Calculated properties

ordered W<sub>0.5</sub>Mo<sub>0.5</sub>Se<sub>2</sub> (P-3m1) was studied in r2SCAN+rVV10, where its bulk/shear modulus ratio equals 1.40, its compressional wave velocity equals 3.54 km/s, its transverse sound velocity equals 2.14 km/s, its mean acoustic wave velocity equals 2.36 km/s, its Debye temperature equals 257 K and its minimum lattice contribution to the thermal conductivity equals 0.58 W/mK.
Within r2SCAN+rVV10, C4H5ON2Br (P-1) is found to have an average Bader charge of C of 0.41 e, an average Bader charge of H of 0.22 e, an average Bader charge of O of -0.80 e, an average Bader charge of N of -0.97 e and an average Bader charge of Br of -0.01 e.
Within r2SCAN + SOC, Mn<sub>2</sub>Pd<sub>3</sub>Pt<sub>2</sub> (C2/m) is found to have a magnetic anisotropy energy density of 5.02 MJ/m³ and a magnetic anisotropy energy (MAE) of 1.6 meV per magnetic atom.
BeCu<sub>2</sub>SnSe<sub>4</sub> (I-42m) (in the unit cell of BeCu<sub>2</sub>SnS<sub>4</sub>) was studied in WC, where its density of electronic states g(E) within roughly 0.2 eV on either side of the Fermi level equals 0.040 states/eV per atom.
TiVSi (P4/nmm) was studied in MS-B86bl, where its computed E<sub>gap</sub> equals 0.00 eV.
Within r2SCAN+rVV10, I-42d ZnCN2(110) on P-4m2 InGaP2(100) [zincblende (110)] is found to have a work of separation W<sub>sep</sub> of 0.497 J/m2, a shortest nearest-neighbour distance across the interface of 2.29 angstrom and an interfacial dipole shift of 0.195 eV.
The (100) surface plane of ordered Hg<sub>0.5</sub>Zn<sub>0.5</sub>Te (P-4m2) (terminated by half a layer of ZnTe over HgTe, from the bulk band edges) was studied in r2SCAN+rVV10, where its surface electron affinity χ equals 4.76 eV.
Within HSE06, pseudobrookite-type CoTi<sub>2</sub>O<sub>5</sub> is found to have a mean atomic volume of 11.3 Å^3/atom.
Hole carriers in V<sub>2</sub>Te<sub>2</sub>O<sub>9</sub> (Fdd2) was studied in r2SCAN + SOC, where its Seebeck coefficient (1e+18 cm⁻³ doping, 600 K) equals 747 uV/K, its Seebeck coefficient (1e+19 cm⁻³ doping, 600 K) equals 548 uV/K, its Seebeck coefficient (1e+20 cm⁻³ doping, 600 K) equals 350 uV/K and its Seebeck coefficient (1e+21 cm⁻³ doping, 600 K) equals 152 uV/K.
Sr<sub>2</sub>HfS<sub>4</sub> (Pbam) was studied in r2SCAN+rVV10, where its one-dimensional rms displacement of Sr atoms at 0 K equals 0.043 angstrom, its one-dimensional rms displacement of Hf atoms at 0 K equals 0.036 angstrom and its one-dimensional rms displacement of S atoms at 0 K equals 0.051 angstrom.
Within r²SCAN, Rb3HoTm2O6 (C2/m) is found to have a distance between the nearest thulium and oxygen atoms of 2.27 angstrom, a distance between the nearest holmium and oxygen atoms of 2.29 angstrom and a distance between the nearest rubidium and oxygen atoms of 2.89 angstrom.
Within r2SCAN+rVV10, InGa<sub>3</sub>N<sub>4</sub> (010) (Cm) [wurtzite (11-20)] on a Ba<sub>2</sub>HfS<sub>4</sub> (001) (I4/mmm) substrate is found to have a work of separation W<sub>sep</sub> of 0.75 J/m2, a shortest nearest-neighbour distance across the interface of 2.44 angstrom and an interfacial dipole shift of 1.24 eV.
Experimentally, Tl2Hg3Se4 (C2/c) has an optical gap of 1.57 eV (at an unstated temperature). Tl<sub>2</sub>Hg<sub>3</sub>Se<sub>4</sub> (C2/c) (based on the r²SCAN-rVV10 crystal structure) was studied in r2SCANh, where its computed minimum vertical gap between the valence and conduction bands equals 1.96 eV.
HgSnS (Pmn21) was studied in PBEsol (remark: without LO-TO splitting), where its ω<sub>max</sub>(Γ) equals 247 cm⁻¹.
Within r²SCAN, Rh<sub>4</sub>Zn<sub>3</sub>Sn (P4/mmm) is found to have a resistivity–mean free path product along the worst axis of 13.8 ×10⁻¹⁶ Ω m².
Nd<sub>4</sub>SmTbTa<sub>2</sub>N<sub>8</sub> (C2) was studied in r²SCAN, where its crystal density equals 9.74 g/cc, its formation energy with respect to competing phases equals 38 meV per atom and its DOS at the Fermi level equals 0.22 per eV per atom.
LaMnGa (P4/nmm) was studied in TM (remark: not the ground state; doubtful), where its ΔE<sub>f</sub> equals -0.31 eV/atom.
Within r²SCAN, Hf<sub>2</sub>SnN (R3m) is found to have a volume-specific absorption cross-section σ<sub>abs</sub>/V of a small sphere in H₂O (400–700 nm) of 15 μm²/μm³ and a volume-specific absorption cross-section σ<sub>abs</sub>/V of a small sphere in H₂O (700–1350 nm) of 5.7 μm²/μm³.
Cu<sub>2</sub>MoBr<sub>6</sub> (R-3) (-2.4% (0001) biaxial strain) was studied in r2SCAN+D3(BJ), where its lowest optical phonon frequency at Γ (imaginary shown as negative) equals 42.80 cm⁻¹.
Within r²SCAN, Mg2Al17 (R-3m) is found to have a minimum Al–Al interatomic distance of 2.66 angstrom and a distance between the nearest magnesium and aluminum atoms of 3.06 angstrom.
Within HSE06, Zr2ON2 (C2/m) is found to have a computed minimum vertical gap between the valence and conduction bands of 3.14 eV.
Within evGW@r2SCAN, XeF<sub>4</sub> (I4/m) (external pressure of 2 GPa) is found to have a computed lowest direct bandgap of 8.397 eV.
As measured, Mg(OH)2 (P-3m1) has an electronic permittivity of 2.5 (brucite, single crystal, along c, square of measured refractive index), a refractive index of 1.57 (brucite, at 589 nm, single listed value) and a size of the birefringence of 0.021 (brucite). brucite (Mg(OH)<sub>2</sub>) was studied in r2SCAN and r2SCAN+rVV10, where its ion-clamped dielectric constant equals 2.53, its ionic dielectric constant equals 4.82, its refractive index n equals 1.59, its birefringence equals 0.004, its below-gap reflectance equals 0.052 and its clamped-ion polarisability equals 3.16 Å³ per formula unit.
Within HSE06, Cs4Sn4Br5Cl7 (Pm) is found to have a CBM effective mass of 0.81 m0.
Within HSE06, CsAgMoS<sub>4</sub> (P2) is found to have a computed minimum vertical gap between the valence and conduction bands of 1.98 eV.
Within HSE06, Cs2LiIrBr6 (P-3m1) is found to have a computed lowest direct bandgap of 3.125 eV.
Within r²SCAN, Li<sub>3</sub>Ga<sub>2</sub> (R-3m) is found to have a resistivity–mean free path product along the worst axis of 18.1 ×10⁻¹⁶ Ω m².
Within r²SCAN, K4CaU3O12 (Im-3m) is found to have an energy spacing of the two uppermost valence bands of 0.00 eV.
Within r2SCAN+rVV10, Ca(SH)I (P6<sub>3</sub>mc) is found to have a CBM effective mass of 0.72 m0.
Within r2SCAN with HSE06 band edges, the point defect Mg<sub>Y</sub> in YF<sub>3</sub> (P6<sub>3</sub>/m) is found to have a (0/-) defect level above the top of the valence band of 2.91 eV and a (0/-) defect level below the bottom of the conduction band of 7.52 eV.
Within r2SCAN + SOC, free carriers (electrons) in PbSO<sub>4</sub> (Pnma) is found to have a Seebeck coefficient (1e+18 cm⁻³ doping, 600 K) of -761 uV/K, a Seebeck coefficient (1e+19 cm⁻³ doping, 600 K) of -563 uV/K, a Seebeck coefficient (1e+20 cm⁻³ doping, 600 K) of -365 uV/K and a Seebeck coefficient (1e+21 cm⁻³ doping, 600 K) of -171 uV/K.
The (100) surface plane of Sc<sub>5</sub>NiCu<sub>4</sub> (P4/mmm) (terminated by 5 Sc over NiCu<sub>4</sub> and, on the other side, terminated by NiCu<sub>4</sub> over 5 Sc) was studied in r²SCAN, where its surface energy averaged over both terminations equals 1.75 J/m2 and its average tensile surface stress (τ<sub>11</sub> + τ<sub>22</sub>)/2 equals 1.0 N/m.